{"formula": "Bi2CaPd2", "sg": "P21/m, no. 11", "xc": "HSE06 hybrid DFT", "calculated SOC-corrected band gap [eV]": 0.00, "measured": "Bi2CaPd2 (CaBe2Ge2 type, P4/nmm): band gap = 0 eV (a metal, no gap)"}
{"formula": "Cu5InTh", "sg": "Pnma, no. 62", "xc": "r2SCAN meta-GGA", "calculated SOC-corrected band gap [eV]": 0.00}
{"formula": "Bi2Hf4V", "sg": "I4/mcm, no. 140", "xc": "r2SCAN meta-GGA", "calculated SOC-corrected band gap [eV]": 0.00}
{"formula": "Pd8SSb2", "sg": "C2/m, no. 12", "xc": "r2SCAN meta-GGA", "calculated SOC-corrected band gap [eV]": 0.00}
{"formula": "(GaxAl1−x)2O3 (x = 0.25)", "sg": "C2/m, no. 12", "case": "random mixed crystal", "xc": "HSE06 hybrid DFT", "calculated SOC-corrected band gap [eV]": 5.74, "calculated minimum vertical gap between the valence and conduction bands [eV]": 5.98, "calculated bandgap bowing coefficient b [eV]": 1.26, "measured": "Ga0.5Al1.5O3 (alloy, R-3c): band gap = 7.88 eV (film, XPS energy-loss onset)"}
{"formula": "GdRu4Sn6", "sg": "I-42m", "xc": "r2SCAN meta-GGA", "calculated SOC-corrected band gap [eV]": 0.00}
{"formula": "InK2Te2", "sg": "Cmc21, no. 36", "xc": "r2SCAN+rVV10", "calculated SOC-corrected band gap [eV]": 0.00}
{"formula": "LaPtSn3", "sg": "P21/m, no. 11", "xc": "r2SCAN meta-GGA", "calculated SOC-corrected band gap [eV]": 0.00}
{"formula": "CSbSc2", "sg": "R-3m, no. 166", "xc": "r2SCAN meta-GGA", "calculated SOC-corrected band gap [eV]": 0.00}
{"formula": "NaTe2Tl", "sg": "P-6m2, no. 187", "xc": "HSE06 hybrid DFT", "calculated SOC-corrected band gap [eV]": 0.00}
{"formula": "W(S1−xSex)2 (x = 0.625)", "sg": "P63/mmc, no. 194", "case": "random mixed crystal", "xc": "HSE06 hybrid DFT", "calculated SOC-corrected band gap [eV]": 1.48, "calculated minimum vertical gap between the valence and conduction bands [eV]": 2.04, "calculated bandgap bowing coefficient b [eV]": -0.01}
{"formula": "AgCl6CuTl2", "sg": "I4/mmm, no. 139", "xc": "HSE06 hybrid DFT", "calculated SOC-corrected band gap [eV]": 0.00}
{"formula": "wurtzite BeTe", "sg": "P63mc, no. 186", "case": "gap: HSE06, wavelength: 498, thickness: 500", "xc": "HSE06 (with r2SCAN's spin-orbit coupling added)", "calculated SOC-corrected band gap [eV]": 2.60, "calculated difference between the minimum direct and fundamental band gaps including spin–orbit coupling [eV]": 0.66, "measured": "BeTe (F-43m): band gap = 2.8 eV (indirect)"}
{"formula": "Te3Zr", "sg": "Cmcm, no. 63", "xc": "HSE06 hybrid DFT", "calculated SOC-corrected band gap [eV]": 0.00, "measured": "Te3Zr (monoclinic, P21/m): band gap = 0 eV (a metal, no gap)"}
{"formula": "AcOP", "sg": "Cmcm, no. 63", "xc": "HSE06 hybrid DFT", "calculated SOC-corrected band gap [eV]": 0.00}
{"formula": "Pb4Zr3TiO12", "sg": "Pm", "xc": "HSE06 hybrid DFT", "calculated SOC-corrected band gap [eV]": 3.66}
{"formula": "AgCo2Te4", "sg": "Fd-3m, no. 227", "xc": "HSE06 hybrid DFT", "calculated SOC-corrected band gap [eV]": 0.00}
{"formula": "AuMg6Sn2", "sg": "Immm, no. 71", "xc": "r2SCAN meta-GGA", "calculated SOC-corrected band gap [eV]": 0.00}
{"formula": "Sr1.9Ba1.1V2O8", "sg": "R-3m, no. 166", "case": "random mixed crystal", "xc": "HSE06 hybrid DFT", "remark": "The cell didn't keep the structure that is given, since the atoms of one kind of site moved 0.17 Å together, so its values are those of a distorted form", "calculated SOC-corrected band gap [eV]": 5.32, "calculated minimum vertical gap between the valence and conduction bands [eV]": 5.55}
{"formula": "AuPbY", "sg": "F-43m, no. 216", "xc": "HSE06 hybrid DFT", "calculated SOC-corrected band gap [eV]": 0.00}
{"formula": "Sn2Se3", "sg": "P-3m1", "xc": "HSE06 hybrid DFT", "calculated SOC-corrected band gap [eV]": 0.00}
{"formula": "AuMgSr", "sg": "Pnma, no. 62", "xc": "r2SCAN meta-GGA", "calculated SOC-corrected band gap [eV]": 0.00}
{"formula": "CrHfSe4", "sg": "P2/m", "xc": "r2SCAN+rVV10", "calculated SOC-corrected band gap [eV]": 0.00}
{"formula": "CaRh2Sn2", "sg": "P4/nmm, no. 129", "xc": "r2SCAN meta-GGA", "calculated SOC-corrected band gap [eV]": 0.00}
{"formula": "GePt", "sg": "C2/m, no. 12", "xc": "r2SCAN meta-GGA", "calculated SOC-corrected band gap [eV]": 0.00, "measured": "GePt (phase not stated): band gap = 0 eV (a metal, no gap)"}
{"formula": "La4IrSeS2", "sg": "P2/m", "xc": "r2SCAN+rVV10", "calculated SOC-corrected band gap [eV]": 0.00}
{"formula": "Mg7ZnGa16Te16Se16", "sg": "C2", "xc": "HSEsol", "calculated SOC-corrected band gap [eV]": 2.09, "ρ [g/cm3]": 4.94, "energy relative to competing phases [meV/atom]": 31}
{"formula": "Hf4CuSi", "sg": "P4/mcc", "xc": "r2SCAN meta-GGA", "calculated SOC-corrected band gap [eV]": 0.00}
{"formula": "Br32Li8RuSn11", "sg": "P1, no. 1", "xc": "HSEsol", "calculated SOC-corrected band gap [eV]": 2.59, "ρ [g/cm3]": 4.37, "energy relative to competing phases [meV/atom]": 45}
{"formula": "Mn4TaTi", "sg": "F-43m, no. 216", "xc": "r2SCAN meta-GGA", "calculated SOC-corrected band gap [eV]": 0.00}
{"formula": "Br8CsMnPb2", "sg": "P-1, no. 2", "xc": "r2SCAN+U+rVV10", "calculated SOC-corrected band gap [eV]": 0.00}
{"formula": "AlCuNiPt", "sg": "F-43m, no. 216", "xc": "r2SCAN meta-GGA", "calculated SOC-corrected band gap [eV]": 0.00}